m-LaVO$_4$, evaluated at temperature T = 300 K | r²SCAN | third-order force as a percentage of the second-order force for classical thermal displacements: 15 | percentage of the inverse lifetime of heat-carrying phonons due to four-phonon collisions: 9 | 100 × κ$_C$/(κ$_P$ + κ$_C$): 19
10H-ZnS (P63mc), -1.5% biaxial strain in the (11-20) plane | r²SCAN | lowest ω$_{opt}$(Γ) (< 0 if imaginary): 27.19 cm^-1 | average ε$_∞$: 5.430 | n$_∞$ (orientational average): 2.330; vs experiment: unstrained ZnS (F-43m): electronic permittivity = 5.13; unstrained ZnS (phase not stated): refractive index = 2.356 (Ag-activated)
Ca2 Ga3 Ru1 (P6$_3$/mmc, hexagonal) | r²SCAN | reflectance at 450 nm: 56 % | reflectance at 550 nm: 53 % | reflectance at 633 nm: 53 % | reflectance at 650 nm: 53 %
Bi1 Li1 Rb2 (Cmcm, orthorhombic) | r²SCAN | lowest ω$_{opt}$(Γ) (< 0 if imaginary): 39.45 cm^-1
Ge2 Ho1 Ni1 (Cmcm, orthorhombic) | r²SCAN | plasma energy: 4.58 eV | Fermi velocity v$_F$ (rms): 5.94 ×10⁵ m/s | bulk resistivity × electron mean free path: 15.1 ×10⁻¹⁶ Ω m² | smallest intraband plasma frequency: 3.55 eV | Drude plasma energy (maximum over directions): 5.10 eV | resistivity–mean free path product along the best axis: 12.7 ×10⁻¹⁶ Ω m²
amorphous Si51Li33B16 oxide | r2SCAN+rVV10 (remark: a learned potential made the glass; this method failed its lab check; its conductivities tend to be low) | κ$_{AF}$ at 300 K: 0.882 W/mK | 300 K thermal diffusivity: 0.445 mm²/s
Cl2 F2 Sr1 (C2/m, monoclinic) | r²SCAN | electron DOS mass m$_{de}$: 3.6 mₑ | conduction band effective density of states N$_c$ at 300 K: 1.7e+20 cm⁻³ | spacing of the two lowest CBs: 3.26 eV | hole effective mass m$_p$*: 4.2 mₑ | density of states effective mass of holes: 11 mₑ | N$_V$ (300 K): 9e+20 cm⁻³
La2Au3Sb (Fmmm) | r²SCAN | CIE L*: 73 | redness (a*): 2 | CIELAB b*: 3 | chroma (C*$_{ab}$): 3
F2 Hf1 O6 P2 (P$\bar{3}$m1, trigonal) | r2SCAN+rVV10 | average frequency weighted by the Hf partial VDOS: 162 cm^-1 | average frequency weighted by the P partial VDOS: 672 cm^-1 | average frequency weighted by the O partial VDOS: 511 cm^-1 | average frequency weighted by the F partial VDOS: 378 cm^-1
S4 Sb1 Tl3 (P$\bar{1}$, triclinic), holes | HSE06 with spin–orbit coupling | thermopower at 600 K for a doping level of 1e+18 cm⁻³: 651 uV/K | thermopower at 600 K for a doping level of 1e+19 cm⁻³: 453 uV/K | thermopower at 600 K for a doping level of 1e+20 cm⁻³: 257 uV/K | thermopower at 600 K for a doping level of 1e+21 cm⁻³: 82 uV/K
As12 Eu1 I1 Sb11 Te35 (Cm, monoclinic) | r2SCAN+rVV10 (remark: the magnetic order is undecided) | maximum local magnetic moment: 6.78 μ_B | magnetization: 0.04 T | energy advantage of parallel spin alignment over the best alternative arrangement: 0.0 meV per magnetic atom
Fe1 Nb1 Ni1 Ru1 (Pmmm, orthorhombic) | r²SCAN | DOS at E$_F$: 0.50 per eV per atom
Sb$_2$O$_3$ (100) covered by Mg (0001) | r2SCAN+rVV10 | interfacial distance: 2.39 Å
Gd3 Ni2 (C2/m, monoclinic) | r²SCAN | magnetization: 2.33 T | spin polarization ratio at the Fermi level: 15 %; vs experiment: net moment = 4.2 μB/atom (at 5 K, by magnetisation, on a polycrystal)
Ba1 O6 Sr2 Te1 (P2$_1$/c, monoclinic) | r²SCAN | formation energy per atom: -2.48 eV atom⁻¹
La6 Mo1 O12 (R$\bar{3}$, rhombohedral), La-on-Mo antisite | DD-RSH-CAM (remark: further charges may be stable) | (-1/-3) charge transition level above the VBM: 1.61 eV | (-1/-3) charge transition level below the CBM: 3.10 eV